{"compound": "Al6Mg6Ge4S19", "space_group": "Pm, monoclinic", "system": "gap: HSE06, wavelength: 589, thickness: 500", "method": "r2SCAN+rVV10 with independent particles and HSE06's gap, at long wavelengths", "long-wavelength refractive index (IPA)": 2.34, "static birefringence Δn (IPA)": 0.046}
{"compound": "MnCs2Se2", "space_group": "Ibam, orthorhombic", "method": "PBE", "density [g/cm^3]": 4.27, "energy relative to competing phases [meV/atom]": -38, "atomisation energy per atom [eV per atom]": 3.09}
{"compound": "rock-salt HfN", "space_group": "Fm-3m", "system": "-3.6% biaxial strain in the (110) plane", "method": "PBEsol", "λep": 0.669, "electron mean free path (EMFP) at 300 K [nm]": 7.168}
{"compound": "AlCuAg2", "space_group": "I-4m2, tetragonal", "method": "LDA", "average DOS within approximately ±0.2 eV of the Fermi level [states/eV per atom]": 0.290, "average Fermi velocity [10⁵ m/s]": 10.28}
{"compound": "Ga7Cs", "space_group": "R-3m, rhombohedral", "method": "PBE", "density [g/cm^3]": 5.32, "energy relative to competing phases [meV/atom]": -36, "atomisation energy per atom [eV per atom]": 2.50, "total density of states (TDOS) at EF [per eV per atom]": 0.21}
{"compound": "Cu2CaTe2", "space_group": "P-3m1, trigonal", "method": "r2SCAN", "atomic volume [Å³/atom]": 23.8}
{"compound": "Cu3PdN", "space_group": "Pm-3m, cubic", "method": "r2SCAN", "theoretical Eg [eV]": 0.00}
{"compound": "Fe2O3", "space_group": "Imm2, orthorhombic", "method": "PBE", "atomic volume [Å³/atom]": 16.0, "lab value": "Fe2O3 (R-3c): volume = 10.06 Å³/atom (diffraction)"}